Computed values

With GGA-PBEsol, we obtain for TiSiC₂ (space group R3m, rhombohedral) an energy of formation of -0.07 eV per atom. Calculations on YCO₃F (space group P-6m2, hexagonal) with r2SCAN meta-GGA yield an energy of formation of -2.84 eV per atom. Calculations on AlInScN₃ (space group P3m1, trigonal) with GGA-PBEsol yield a shear modulus (Hill average) of 127.4 GPa, a Young's modulus (Hill average) of 318.6 GPa, an elastic constant C11 of 406.6 GPa, an elastic constant C12 of 133.7 GPa and an elastic constant C13 of 99.19 GPa. With r2SCAN meta-GGA, we obtain for Be₃V₂B (space group Cmcm, orthorhombic) a density of 4.34 g/cm³, an energy above competing phases of 87 meV/atom, a cohesive energy of 4.85 eV/atom and a states at Fermi level of 0.53 per eV per atom. Calculations on NbZrSb (space group I4/mmm, tetragonal) with r2SCAN meta-GGA yield an energy of formation of -0.63 eV per atom. With r²SCAN with independent particles and HSE06's gap, we obtain for NaCl-type SrTe an electronic permittivity by independent particles of 5.30, a spread of the onset of absorption between polarisations of 0.00 eV, a limiting solar efficiency of a film 500 nm thick of 1.6 % and an absorption coefficient at 589 nm of 0.00 per μm. With optB86b-vdW, we obtain for rock-salt ScS (+0.8% [001] uniaxial strain) a density of states within about 0.2 eV of the Fermi level of 0.516 states/eV per atom, a mean Fermi velocity of 7.345 10⁵ m/s, a Drude plasma energy (mean over directions) of 6.730 eV, a Drude plasma energy (in the basal plane) of 6.752 eV, a Drude plasma energy (along c) of 6.687 eV and a resistivity times mean free path, ρλ (mean over directions) of 8.452 10⁻¹⁶ Ω m². With r2SCAN meta-GGA, we obtain for Rh₃CaB₂ (space group P6/mmm, hexagonal) a density of 7.89 g/cm³, an energy above competing phases of -10 meV/atom, a cohesive energy of 5.82 eV/atom and a states at Fermi level of 0.18 per eV per atom. Measurements on unstrained GaN (wurtzite, P63mc) find an electron mobility of 0.1 m²/(V s) (300 K) and a hole mobility of 30 cm²/(V s) (highest value). With PBEsol on HSE06 bands+SOC, we obtain for GaN (ε_biax = +1.6% in the (11-20) plane) an electron mobility at 300 K (mean over directions) of 1764 cm²/(V s), an electron mobility at 300 K (in the strained plane, on average) of 1793 cm²/(V s), an electron mobility at 300 K (normal to the strained plane) of 1705 cm²/(V s), a hole mobility at 300 K (mean over directions) of 121.1 cm²/(V s), a hole mobility at 300 K (in the strained plane, on average) of 47.66 cm²/(V s) and a hole mobility at 300 K (normal to the strained plane) of 268.1 cm²/(V s). As measured, ScAu2Al (Fm-3m) has an electron–phonon coupling constant of 0.77 (by McMillan's formula, inverted McMillan formula from Tc and the Debye temperature). With linear response in PBEsol, we obtain for ScAu2Al (space group Fm-3m) an electron-phonon coupling λ of 1.22. Calculations on InTi₂Ge (space group P6₃/mmc, hexagonal) with MACE-MPA-0 (machine-learned potential) (remark: without LO-TO splitting) yield a top optical phonon of 271 cm⁻¹. Calculations on VTi₂CN₂ (space group P3m1, trigonal) with GGA-PBEsol yield a density of states within about 0.2 eV of the Fermi level of 0.440 states/eV per atom, a shear modulus (Hill average) of 207.9 GPa, a Young's modulus (Hill average) of 507.8 GPa, an elastic constant C11 of 570.3 GPa, an elastic constant C12 of 151.5 GPa and an elastic constant C13 of 186.7 GPa. Calculations on NbLi₃O₄ (space group I-43m, cubic) with r2SCAN meta-GGA yield a density of 3.99 g/cm³ and a cohesive energy of 5.44 eV/atom. With rev-vdW-DF2, we obtain for a two-dimensional structure of HfSeTe (space group P3m1, trigonal) (3 layers thick) a cleavage energy of 0.37 J/m². With r²SCAN+rVV10, we obtain for CdRbSb (space group P4/nmm, tetragonal) a net moment of 0.00 μB per atom. With HSE06@PBE, we obtain for a two-dimensional structure of Ga₂SeS (space group R3m, rhombohedral) (2 layers thick) (remark: doubtful) a surface ionization energy of 5.83 eV.